Calculated properties

trigonal HfZrTi2S8 in P3m1, uniaxial [11-20] strain of -3% by MACE-MPA-0+D3(BJ) (machine-learned potential) → mean atomic volume 20.1 Å^3/atom
trigonal Mo3Ir2NiSi3 in P3m1 by LDA → mean atomic volume 15.5 Å^3/atom
tetragonal Ti2CrRh in P4/mmm by PET-OMat-S (machine-learned potential) → mean atomic volume 14.3 Å^3/atom
hexagonal PbZnSSe in P6_3mc, pressurized to 2 GPa by LDA → mean atomic volume 23.2 Å^3/atom
CsLaZnTe3 in Cmcm by r2SCAN → mean atomic volume 39.7 Å^3/atom [lab value: volume = 37.97 Å³/atom (153 K, diffraction)]
trigonal PdCu2 in P-3m1 by HSE06 → mean atomic volume 13.1 Å^3/atom
orthorhombic ordered NiGe0.5Si0.5 in Pmc2_1 by PBEsol → mean atomic volume 12.5 Å^3/atom
NaAgRhF6 in P42nm by r2SCAN → mean atomic volume 14.1 Å^3/atom
monoclinic WN in Cm by PBEsol → mean atomic volume 10.8 Å^3/atom [lab value: WN (P-6m2): volume = 10.23 Å³/atom (diffraction)]
monoclinic Ca3Ni4Cu2 in C2/m by r2SCAN → mean atomic volume 17.5 Å^3/atom
triclinic C16H14N2O4Zn in P-1 by r2SCAN+rVV10 → mean atomic volume 10.2 Å^3/atom
orthorhombic Cd2(C4O4)(OH)2 in Pbca by r2SCAN+rVV10 → mean atomic volume 11.2 Å^3/atom [lab value: volume = 11.34 Å³/atom (291 K, diffraction)]